First-principles data

According to r²SCAN, V4MoAl (space group P4/mmm) has a net magnetic moment of 0.00 μB/atom.
At the rVV10 level, V4Se7S (space group P3m1, trigonal) (ferromagnetic configuration) shows a net magnetic moment of 0.32 μB/atom.
According to vdW-DF3-opt2, rubidium zinc oxide (Rb2Zn2O3) (space group C2/m, monoclinic) has a net magnetic moment of 0.00 μB/atom.
According to r²SCAN+U, cesium molybdenum fluoride (CsMoF4) (space group P21/c, monoclinic) has a net magnetic moment of 0.00 μB/atom.
At the r²SCAN level, Fe3Ir intermetallic (space group P4/mmm, tetragonal) shows a net magnetic moment of 2.38 μB/atom.
According to r²SCAN, HfTaRe (space group P4/nmm) (remark: the magnetic order is undecided) has a net magnetic moment of 0.00 μB/atom.
According to r²SCAN+U, barium iron tantalum oxide (Ba3Fe2Ta6O21) (space group C2/c, monoclinic) has a net magnetic moment of 0.00 μB/atom.
According to rev-vdW-DF2, NbCr2Se5S (space group Cm) has a net magnetic moment of 0.55 μB/atom.
At the SOGGA11 level, ZnMn2CrO6 (space group R3) (+1.5% biaxial strain in the (0001) plane) shows a net magnetic moment of 0.40 μB/atom.
At the r²SCAN level, Sc2HfZn3 (space group P-3m1) shows a net magnetic moment of 0.00 μB/atom.
According to r²SCAN, SrLaMgTaO6 (space group Pc, monoclinic) has a net magnetic moment of 0.00 μB/atom.
At the r²SCAN level, La5FeZn2 (space group Pbam) shows a net magnetic moment of 0.00 μB/atom.
At the M06-SX level, GdTaO4 (space group P2/c) (+4.5% shear strain between [010] and [100]) shows a net magnetic moment of 1.17 μB/atom. As measured, unstrained GdTaO4 (C2/c) has a saturation moment per atom of 1.147 μB (powder, saturating magnetisation at 2 K and 9 T).
At the r²SCAN level, hafnium zirconium nitride (Hf4Zr3N) (space group P63/m, hexagonal) shows a net magnetic moment of 0.00 μB/atom.
According to vdW-DF-cx, Al2Sb2Te5 (space group P-3m1) has a net magnetic moment of 0.00 μB/atom.
According to BEEF-vdW, L12 Fe3Pt has a net magnetic moment of 2.14 μB/atom. As measured, Fe3Pt (Pm-3m) has a saturation moment per atom of 2.15 μB.
According to B3LYP, V2CAs (space group P63/mmc, hexagonal) has a net magnetic moment of 0.00 μB/atom.
According to r²SCAN, SnGe2O6 (space group Ibam, orthorhombic) has a net magnetic moment of 0.00 μB/atom.
According to HSE06, Fe2Co (space group I4/mmm) (at 12 GPa) has a net magnetic moment of 2.55 μB/atom.
At the r²SCAN level, Fe2Rh8Zn2SnPb3 (space group I4/mmm, tetragonal) shows a net magnetic moment of 0.52 μB/atom.
According to r²SCAN, cerium zirconium oxide (Ce5Zr3O16) (space group C222, orthorhombic) has a net magnetic moment of 0.00 μB/atom.
At the GGA-PBEsol level, chromium selenide (Cr3Se4) (space group P-1, triclinic) (biaxially strained by -1.5% in the (001) plane) shows a net magnetic moment of 0.00 μB/atom.
At the r²SCAN level, Tl2In4Ga4Te19 (space group P-4) shows a net magnetic moment of 0.00 μB/atom.
At the optB88-vdW level, Fe2VSn (space group Fm-3m) (remark: in its own antiferromagnetic order) shows a net magnetic moment of 0.00 μB/atom.
According to r²SCAN, nickel gallium arsenide (Ni3Ga2As) (space group P-6m2, hexagonal) has a net magnetic moment of 0.00 μB/atom.
At the r²SCAN+rVV10 level, iron gallium sulfide (Fe2Ga2S5) (space group P-3m1, trigonal) shows a net magnetic moment of 0.00 μB/atom.
According to r²SCAN+rVV10, VHfS3Se (space group P3m1, trigonal) has a net magnetic moment of 0.17 μB/atom.
At the r²SCAN+U level, Li5CrBr4Cl4 (space group Cmmm) shows a net magnetic moment of 0.00 μB/atom.
At the r²SCAN level, Na2Cr3NbSe8 (space group P2/m) shows a net magnetic moment of 0.00 μB/atom.
According to GGA-PBEsol, the (101) surface of Hf4ZrCo5 intermetallic (space group P4/mmm, tetragonal) (d_slab = 9.2 Å) has a net magnetic moment of 0.20 μB/atom.
According to r²SCAN+rVV10, lithium lutetium phosphide (Li3LuP2) (space group P-3m1, trigonal) has a net magnetic moment of 0.00 μB/atom.
At the r²SCAN level, LaSi2 (lanthanum disilicide) (space group P6/mmm, hexagonal) shows a net magnetic moment of 0.00 μB/atom.